DFT results

At the GGA-PBEsol level, Cs2La2Bi2S (space group I4/mmm) shows a formation energy per atom of -1.07 eV per atom. At the r2SCAN+rVV10 level, Pb3Pa2Se8 (space group C2/m) shows a formation energy per atom of -1.04 eV per atom. At the r²SCAN level, FeV2S4 (space group P1) shows a formation energy per atom of -1.03 eV per atom. According to r²SCAN, wolframite indium orthotantalate has a formation energy per atom of -2.63 eV per atom. At the r²SCAN level, orthorhombic Sc7Al3 (space group Cmmm, No. 65) shows a formation energy per atom of -0.28 eV per atom. According to r²SCAN, Cu3AgZn2Si2S8 (space group P1) has a formation energy per atom of -0.66 eV per atom. According to r2SCAN+rVV10, orthorhombic Rb2AuCl (space group Cmcm, No. 63) has a formation energy per atom of -1.25 eV per atom. According to r2SCAN+U+rVV10, rhombohedral CsMoBr6 (space group R-3m, No. 166) has a formation energy per atom of -0.89 eV per atom. According to r²SCAN, orthorhombic barium tetraborate (space group P21212, No. 18) has a formation energy per atom of -2.79 eV per atom. At the r²SCAN level, monoclinic Ag2Se2O7 (space group C2/m, No. 12) shows a formation energy per atom of -0.48 eV per atom. At the r²SCAN level, cubic Ti6MoSn (space group Pm-3, No. 200) shows a formation energy per atom of -0.11 eV per atom. According to r²SCAN, CuCdAlTe3 (space group Cm) has a formation energy per atom of -0.46 eV per atom. At the r2SCAN+D3(BJ) level, orthorhombic KCO2H (space group Cmcm, No. 63) shows a formation energy per atom of -1.42 eV per atom. In experiments on it, the formation enthalpy is -679.7 kJ/mol, or -1.409 eV/atom (298.15 K, critically evaluated thermochemical data). At the r2SCAN+U level, minrecordite CaZn(CO3)2 shows a formation energy per atom of -2.09 eV per atom. At the r2SCAN+rVV10 level, Y2O2(O2) (space group C2/m) shows a formation energy per atom of -3.21 eV per atom. According to r2SCAN+SOC, HfZrTa2Si2 (space group Fmm2) has a formation energy per atom of -0.71 eV per atom.